Simulation summary

formula  space group  case  theory  remark  result  experiment
ZrSb  P6_3/mmc, hexagonal  -  r2SCAN  -  cell volume per atom 26 Å³/atom  -
HgP2  P6_3/mmc, hexagonal  at p = 2 GPa  LDA  -  theoretical E_gap 0.0 eV  -
ordered Cu2ZnSi0.5Ge0.5S4  Pm, monoclinic  -  HISS  -  theoretical direct band gap 2.798 eV; directional harmonic mean hole mass ⟨1/mh*⟩⁻¹ 0.674 mₑ  -
MgCrO4  C2/m, monoclinic  (110) slab, terminated by O over O and Mg, from the bulk band edges  r2SCAN  -  conduction band minimum below the vacuum level 4.7 eV  -
LaCuAuSi2  I-4m2  -  r2SCAN  -  wavelength at the reflectance minimum 580 nm; reflectance at the dip minimum 45 %  -
RbInMo2O8  Pnma, orthorhombic  -  HSE06  -  theoretical direct band gap 5.39 eV; theoretical SOC-corrected band gap 5.38 eV  -
K2Pb2O3  I2_13, cubic  -  r2SCAN  -  bulk modulus B0 24 GPa  -
NbSb  P4/n, tetragonal  -  r2SCAN  -  cell volume per atom 22 Å³/atom  -
Rb2VI2Cl4  I4/mmm  -  r2SCAN+U+rVV10  -  mh* (ab plane) 2.4 mₑ; hole mass parallel to the c-axis 0.86 mₑ  -
Cu6Zn  R-3, rhombohedral  -  r2SCAN  -  median phonon energy weighted by contribution to the resistivity at 77 K 16 meV  -
Gd3CuSiS7  P6_3, hexagonal  calculated at 600 K  r2SCAN  -  median phonon mean free path for heat conduction 24 nm; median group velocity vg of the heat carriers 2.4 km s⁻¹; median lifetime of heat-carrying phonons 8.2 ps  -
Ca2SnGe2  P4/mbm, tetragonal  -  r2SCAN  -  median phonon energy weighted by contribution to the resistivity at 77 K 11 meV  -
InVO3  Pbcm, orthorhombic  -  r2SCAN+U  -  ΔHf -1.9 eV/atom  -
CsZn4Bi3  P4/mmm  -  PET-MAD-S 1.6 (machine-learned potential)  -  elastic constant C44 11.30 GPa; Poisson's ratio from the Hill-averaged bulk and shear moduli 0.296; longitudinal wave velocity of the polycrystalline aggregate 2.295 km s⁻¹; polycrystalline transverse sound velocity 1.235 km s⁻¹; elastic Debye temperature θD 132.5 K  -
NiPtCuGa  Pmmm, orthorhombic  -  r2SCAN  -  Ni 3d contribution to N(EF) in states per eV per Ni atom 0.48; Pt 5d contribution to N(EF) in states per eV per Pt atom 0.19; Cu 3d contribution to N(EF) in states per eV per Cu atom 0.081; Ga 4s contribution to N(EF) in states per eV per Ga atom 0.086; Ga 4p contribution to N(EF) in states per eV per Ga atom 0.17  -
InGaZnO4  P2/m, monoclinic  W-F pair (W_In–F_i), compositionally ordered alloy  HSE06  F_i can rearrange into a lower defect  Eb (positive = bound) for n-type limit, EF = Ec 0.80 eV; Eb (positive = bound) for neutral pair from neutral constituents 2.88 eV  -
Y2S2Se  Imm2  -  r2SCAN  -  total energy with respect to the Immm-ordered phase 31.60 meV atom⁻¹  -
Cs2HfCl6  Fm-3m, cubic  -  r2SCAN+rVV10  -  shortest Hf–Cl distance 2.45 angstrom; shortest Cs–Cl distance 3.64 angstrom  -
calcite-type VBO3  R-3c  -  PBE+U  -  cell volume per atom 9 Å³/atom  volume 8.64 Å³/atom (diffraction)
TaIrSi  F-43m, cubic  calculated at 600 K  r2SCAN  -  κ_lat 23 W/m·K; kL (no isotope scattering) 23 W/m·K; phonon thermal conductivity for a grain size of 100 nm 12 W/m·K; phonon thermal diffusivity 9.9 mm²/s; CV/V 2.34 MJ/(m³ K); heat-capacity-weighted anharmonic linewidth (% of frequency) 0.62  -
Sc4O3  I4/mmm, tetragonal  (100) slab  r2SCAN  -  work function 2.4 eV  -
In2Se3  R3m, rhombohedral  -  r2SCAN  -  magnetization M 0.0 μB/atom  -
ScPd2Sn2  Pmmn, orthorhombic  -  r2SCAN  -  imaginary part of the interband dielectric function at 3 eV 12; imaginary part of the interband dielectric function at 5 eV 8.0  -
AgCuAu2  Pmm2  -  PET-OMAD-S (machine-learned potential)  -  lowest optical-branch frequency at the BZ center (negative for an imaginary mode) 52.33 cm^-1  -
LaAsTe  Pnma, orthorhombic  -  r2SCAN+rVV10  -  cell volume per atom 28 Å³/atom  volume 28.05 Å³/atom (153 K, diffraction)
K5AgI4  I4/mmm, tetragonal  -  HSE06  -  theoretical direct band gap 2.39 eV; theoretical SOC-corrected band gap 2.07 eV; theoretical minimum direct band gap with spin-orbit coupling 2.39 eV  -
Mg30CdZnO32  P4/mmm, tetragonal  calculated at 300 K  r2SCAN  -  third-order force as a percentage of the second-order force for classical thermal displacements 12; four-phonon percentage of the total scattering rate of heat-carrying phonons 4  -
Cu2CdGeSe4  Pc  electrons  r2SCAN with spin–orbit coupling  The undoped crystal's own electrons and holes change the coefficient by 10 μV/K or more up to 10¹⁸ per cm³ at 600 K and up to 10¹⁹ at 900 K, and the second set's often at heavier doping and lower temperature too. Those values hang on the gap, and on giving electrons and holes the same relaxation time. r2SCAN usually makes a gap too narrow. HSE06 gives these bands a gap of 0.85 eV  (PF/τ)_max (300 K) 1.3 ×10¹⁰ W/(m K² s); (PF/τ)_max (600 K) 7.7 ×10¹⁰ W/(m K² s); (PF/τ)_max (900 K) 18 ×10¹⁰ W/(m K² s)  -
La2WN4  Fddd, orthorhombic  calculated at 600 K  r2SCAN  -  third-order force as a percentage of the second-order force for classical thermal displacements 19; four-phonon percentage of the total scattering rate of heat-carrying phonons 7; percent of lattice heat conduction due to interband phonon tunneling 13  -
MnNbF6  P-1, triclinic  -  r2SCAN+U  -  ratio of bulk to shear moduli (K/G) 0.83; vl 3.02 km s⁻¹; vt 2.06 km s⁻¹; average elastic wave velocity vm 2.24 km s⁻¹; Debye temperature TD 272 K; amorphous limit of the lattice thermal conductivity 0.66 W/m·K  -
Tb(OH)2Cl  P21/m  -  r2SCAN+rVV10  4f levels left out  distance to the convex hull 0.0 meV atom⁻¹; density ρ 5.48 g/cm³  -
Ru2CrAl  P4/mmm  -  r2SCAN  -  main component Vzz of the EFG tensor at Ru -4.18 ×10²¹ V/m²; electric field gradient asymmetry η at the ruthenium nucleus 0.52; absolute value of eQV_zz/h at the ruthenium nucleus 46.5 MHz; highest Ru NQR frequency 13.3 MHz; main component Vzz of the EFG tensor at Cr 3.23 ×10²¹ V/m²; electric field gradient asymmetry η at the chromium nucleus 0.00  -